Within LDA, delafossite CuScO2 (R-3m, No. 166) is found to have a standard entropy at 298.15 K of 87.36 J/(mol K).
When NiAl (Pm-3m) is measured, the linear thermal expansion coefficient is 13.5 10⁻⁶/K (polycrystal, 293 to 473 K, push-rod dilatometry), the heat capacity is 45.9 J/(mol K) (300 K) and the standard entropy is 12.93 cal/(mol K) (CsCl type, 298 K). Within LDA, B2 nickel monoaluminide (NiAl) (Pm-3m, No. 221) is found to have a linear CTE α_avg (300 K) of 11.48 ppm/°C, a Grüneisen γ(300 K) of 1.958, a heat capacity at constant pressure (300 K) of 45.68 J/(mol K) and a standard entropy at 298.15 K of 50.58 J/(mol K).
Experimentally, B (β, R-3m) has a standard entropy of 5.86 J/(mol K) (298.15 K). Within PBEsol, alpha-elemental boron (B) (R-3m, No. 166) is found to have a standard entropy at 298.15 K of 5.288 J/(mol K).
Within PBEsol, harmonic, CaAc2P2 (P4/nmm) is found to have a PBEsol first phonon gap edge ratio (upper/lower, 1 if gapless) of 1.11, a phonon zero-point energy (ZPE) with the PBEsol functional of 25.9 meV atom⁻¹ and a S_vib (298 K, PBEsol) of 194.0 J/(mol K).
Ca4SiO6 (R-3c, No. 167) (element: Ca) was studied in a learned potential, harmonic, at constant volume, on a structure that the potential relaxed and DFT didn't, where its harmonic heat capacity at 298 K by a learned potential equals 208 J/(mol K).
Measurements on RuSe2 (Pa-3) at ambient pressure find a linear thermal expansion coefficient of 8.87 10⁻⁶/K (powder, 298 K, X-ray diffraction), a heat capacity of 69.9 J/(mol K) (298.15 K, adiabatic calorimetry) and a standard entropy of 80.8 J/(mol K) (298 K). pyrite-type ruthenium diselenide (RuSe2) (at 1.5 gigapascals) was studied in PET-OMAD-S (machine-learned potential), where its lowest optical phonon frequency at Γ (imaginary shown as negative) equals 132.9 cm⁻¹, its linear CTE α_avg (300 K) equals 7.869 ppm/°C, its Grüneisen γ(300 K) equals 1.623, its heat capacity at constant pressure (300 K) equals 69.30 J/(mol K) and its standard entropy at 298.15 K equals 80.70 J/(mol K).
AgTm2NaTe4 (C2/m, No. 12) (element: Ag) was studied in r2SCAN, harmonic, at constant volume, where its harmonic vibrational heat capacity at 298 K calculated with r2SCAN equals 196.0 J/(mol K).
Within PBE, NiRuAl2 (Fm-3m) is found to have a linear CTE α_avg (300 K) of 9.885 ppm/°C, a Grüneisen γ(300 K) of 1.844, a heat capacity at constant pressure (300 K) of 91.36 J/(mol K) and a standard entropy at 298.15 K of 100.68 J/(mol K).
Within PET-OMAD-S (machine-learned potential), ordered Cd0.5Mg0.5Te (R3m, No. 160) is found to have a lowest optical phonon frequency at Γ (imaginary shown as negative) of 27.28 cm⁻¹, a linear CTE α_avg (300 K) of 8.712 ppm/°C, a Grüneisen γ(300 K) of 0.843, a heat capacity at constant pressure (300 K) of 48.20 J/(mol K) and a standard entropy at 298.15 K of 86.82 J/(mol K).
Measurements on CaWO4 (I41/a) find a linear thermal expansion coefficient of 14.1 10⁻⁶/K (scheelite, polycrystal, 298 to 1123 K, dilatometry), a Grüneisen parameter of 1.13 (tetragonal, 295 K, Hill average of measured adiabatic single-crystal elastic constants), a heat capacity of 110 J/(mol K) (tetragonal) and a standard entropy of 126.4 J/(mol K) (single crystal, 298 K). Within PET-OMAD-S (machine-learned potential), scheelite calcium wolframate (CaWO4) is found to have a linear CTE α_avg (300 K) of 10.86 ppm/°C, a Grüneisen γ(300 K) of 1.074, a heat capacity at constant pressure (300 K) of 115.14 J/(mol K) and a standard entropy at 298.15 K of 131.58 J/(mol K).
In experiments on Sr (Fm-3m), the linear thermal expansion coefficient is 22.5 10⁻⁶/K (298 K, CRC Handbook value), the Grüneisen parameter is 1, the heat capacity is 26.1 J/(mol K) (300 K) and the standard entropy is 54.39 J/(mol K) (298 K). fcc strontium (Sr) was studied in PBEsol, where its linear CTE α_avg (300 K) equals 21.34 ppm/°C, its Grüneisen γ(300 K) equals 0.978, its heat capacity at constant pressure (300 K) equals 26.03 J/(mol K) and its standard entropy at 298.15 K equals 54.08 J/(mol K).
Measurements on Ti (α, P63/mmc) find a standard entropy of 30.63 J/(mol K) (298 K). Ti (titanium) (P6/mmm, No. 191) was studied in PBEsol, where its standard entropy at 298.15 K equals 30.09 J/(mol K).
Experimentally, InN (P63mc) has a standard entropy of 10.4 cal/(mol K) (298.15 K). Experimentally, InN (wurtzite, P63mc) has a linear thermal expansion coefficient of 3.8 10⁻⁶/K (298 K) and a heat capacity of 41.2 J/(mol K) (300 K). Within PBEsol, rock-salt InN (Fm-3m) is found to have a linear CTE α_avg (300 K) of 11.25 ppm/°C, a Grüneisen γ(300 K) of 2.149, a heat capacity at constant pressure (300 K) of 43.46 J/(mol K) and a standard entropy at 298.15 K of 48.22 J/(mol K).
In experiments on LiBO2 (P21/c), the heat capacity is 59.8 J/(mol K) (298.15 K). In experiments on LiBO2 (monoclinic, P21/c), the standard entropy is 51.7 J/(mol K) (298 K). Within PET-MAD, harmonic (on a structure that the potential relaxed and DFT didn't), tetragonal lithium metaborate (LiBO2) is found to have a MLIP ratio of the top to the bottom of the first phonon gap (1 if gapless) of 1, a ZPE (MLIP) of 112.9 meV atom⁻¹, a vibrational contribution to the entropy at T = 298 K (ML potential) of 35.2 J/(mol K) and a harmonic heat capacity at 298 K by a learned potential of 53.6 J/(mol K).
Experiment gives SiO2 (stishovite, P42/mnm) at ambient pressure a standard entropy of 6.13 cal/(mol K) (298 K). stishovite (SiO2) (P42/mnm) (at 16 GPa) was studied in PBEsol, where its standard entropy at 298.15 K equals 23.166 J/(mol K).
BiPdBa (P63/mmc, No. 194) was studied in PBEsol, harmonic, at constant volume, where its constant-volume heat capacity at 298 K (PBEsol, harmonic approximation) equals 73.5 J/(mol K).
Within a learned potential, harmonic, at constant volume, on a structure that the potential relaxed and DFT didn't, SrCa2Hg (Cmcm) is found to have a harmonic heat capacity at 298 K by a learned potential of 97.6 J/(mol K).
Within PBEsol, B2 ruthenium monoaluminide (RuAl) (Pm-3m, No. 221) (at 3 gigapascals) is found to have a linear CTE α_avg (300 K) of 7.364 ppm/°C, a Grüneisen γ(300 K) of 1.796, a heat capacity at constant pressure (300 K) of 45.52 J/(mol K) and a standard entropy at 298.15 K of 49.80 J/(mol K).
Experimentally, NaI (Fm-3m) has a linear thermal expansion coefficient of 48 10⁻⁶/K (NaCl type), a Grüneisen parameter of 1.74, a heat capacity of 52.1 J/(mol K) (298.15 K, evaluated compilation) and a standard entropy of 98.5 J/(mol K) (298 K). NaI (sodium iodide) (Fm-3m, No. 225) was studied in PET-OMAD-S (machine-learned potential), where its linear CTE α_avg (300 K) equals 44.44 ppm/°C, its Grüneisen γ(300 K) equals 1.693, its heat capacity at constant pressure (300 K) equals 52.32 J/(mol K) and its standard entropy at 298.15 K equals 99.26 J/(mol K).
Within PBEsol, harmonic, Pb2In2Ba (I4/mmm, No. 139) (element: Ba) is found to have a PBEsol first phonon gap edge ratio (upper/lower, 1 if gapless) of 1.38, a phonon zero-point energy (ZPE) with the PBEsol functional of 13.5 meV atom⁻¹, a S_vib (298 K, PBEsol) of 277.0 J/(mol K), a constant-volume heat capacity at 298 K (PBEsol, harmonic approximation) of 123.0 J/(mol K), a phonon band centre of the Ba sublattice (DFT-PBEsol) of 48 cm⁻¹ and a DFT-PBEsol per-axis ⟨u²⟩^(1/2) of Ba at T = 298 K of 0.184 Å.
Within self-consistent phonons (a learned potential corrected by PBEsol, on DFT's structure as the potential relaxed it when warm), NdRbO2 (R-3m, No. 166) is found to have a dynamical stabilization temperature (SCPH, PBEsol-corrected potential) of 0.0 K, a static SCPH frequency of the lowest cell-doubling mode at 300 K with a PBEsol-corrected potential of 40 cm⁻¹, a static frequency of the lowest zone-center optical phonon at 300 K (SCPH, PBEsol-corrected potential) of 63 cm⁻¹, a static frequency of the lowest zone-center optical phonon, if polar, at 300 K (SCPH, PBEsol-corrected potential) of 63 cm⁻¹, a static frequency of the softest superlattice mode at 300 K from SCPH using an interatomic potential corrected to PBEsol of 40 cm⁻¹ and a phonon entropy S_ph (300 K, SCPH, PBEsol-corrected machine-learning force field) of 118.8 J/(mol K).
Within r2SCAN, harmonic, Ta2N3 (P-4m2) is found to have an upper-to-lower edge frequency ratio of the lowest phonon band gap (r2SCAN, 1 if no gap) of 1.5, a vibrational zero-point energy at the r²SCAN level of 77.6 meV atom⁻¹ and an entropy of lattice vibrations at 298 K at the r2SCAN level of 84.0 J/(mol K).
Within a learned potential, quasi-harmonic to first order, at constant pressure, on a structure that the potential relaxed and DFT didn't, Ce3Te4 (I-43d, No. 220) is found to have a MLIP-predicted specific heat at constant pressure at 300 K of 175.0 J/(mol K).
Within a learned potential, harmonic, on a structure that the potential relaxed and DFT didn't, SnGa4TeSe3 (Pnma, No. 62) is found to have a MLIP ratio of the top to the bottom of the first phonon gap (1 if gapless) of 1.06, a ZPE (MLIP) of 28.3 meV atom⁻¹ and a vibrational contribution to the entropy at T = 298 K (ML potential) of 333.0 J/(mol K).
LaAsO4 (lanthanum orthoarsenate) (I41/amd, No. 141) was studied in PBEsol, quasi-harmonic to first order, at constant pressure, where its heat capacity at constant pressure at 300 K by PBEsol equals 114.6 J/(mol K).
When RhO2 (P42/mnm) is measured, the standard entropy is 45.12 J/(mol K) (298.15 K, second-law value from solid-state emf at 850-1050 K). rutile-type rhodium(IV) oxide (RhO2) was studied in PBEsol, where its lowest optical phonon frequency at Γ (imaginary shown as negative) equals 147.9 cm⁻¹, its linear CTE α_avg (300 K) equals 3.647 ppm/°C, its Grüneisen γ(300 K) equals 1.004, its heat capacity at constant pressure (300 K) equals 53.31 J/(mol K) and its standard entropy at 298.15 K equals 46.29 J/(mol K).
LaRbO2 (R-3m, No. 166) was studied in PET-MAD, harmonic, on a structure that the potential relaxed and DFT didn't, where its MLIP ratio of the top to the bottom of the first phonon gap (1 if gapless) equals 1.04, its ZPE (MLIP) equals 36.1 meV atom⁻¹ and its vibrational contribution to the entropy at T = 298 K (ML potential) equals 130.8 J/(mol K).
NdNbO4 (I41/amd) was studied in PET-OMat, quasi-harmonic to first order, at constant pressure (on a structure that the potential relaxed and DFT didn't), where its MLIP-predicted specific heat at constant pressure at 300 K equals 118.8 J/(mol K).
Experiment gives LiCoO2 (R-3m) a heat capacity of 71.56 J/(mol K) (298.15 K, adiabatic calorimetry). layered lithium cobalt dioxide (LiCoO2) was studied in PET-OMAD, quasi-harmonic to first order, at constant pressure (on a structure that the potential relaxed and DFT didn't), where its MLIP-predicted specific heat at constant pressure at 300 K equals 74.4 J/(mol K).
Within r2SCAN, quasi-harmonic to first order, at constant pressure, TcSb (P63/mmc, No. 194) is found to have a r2SCAN isobaric heat capacity at 300 K of 49.2 J/(mol K).
Na2Nb3Tc3Te6 (P-6) (element: Na) was studied in a learned potential, harmonic, at constant volume, on a structure that the potential relaxed and DFT didn't, where its harmonic heat capacity at 298 K by a learned potential equals 332 J/(mol K).
LaC8 (P6/mmm, No. 191) was studied in PBEsol, quasi-harmonic to first order, at constant pressure, where its heat capacity at constant pressure at 300 K by PBEsol equals 103.5 J/(mol K).